First-principles data

Crystal	Symmetry	Theory	Volume [Å³ per atom]	measured
Cu4 Sc1 Ti2	I4/mmm	r²SCAN	14.4	-
In3GaAl2Sb6	Pmm2	PET-MAD-S 1.6 (machine-learned potential)	32.1	-
Rb2NaEuF6	I4/m	r²SCAN	17.7	-
Hf6BiN2	P-31m	r²SCAN	19.1	-
Fe1 Li2 S4 Si1	Pmn2_1	r²SCAN	19.4	-
C2 Ca1 O6 Sn1	P-1	r²SCAN+rVV10	12.8	-
alpha-uranium disilicide	-	PET-OMat (a learned potential that was trained on PBE), at its own relaxed structure and not DFT's	17.9	volume 18.14 Å³/atom (diffraction)
AgGaO(SO4)	C2/c	r²SCAN	11.7	-
Hf1 In1 Ni1 Se3	Cmcm	r²SCAN	22.6	-
Al2 Ga2 La1	I4/mmm	r²SCAN	20.3	-
KZnUN3	P21/m	r²SCAN	17.1	-
pyrochlore Tl2Nb2O7	-	r²SCAN	13.6	-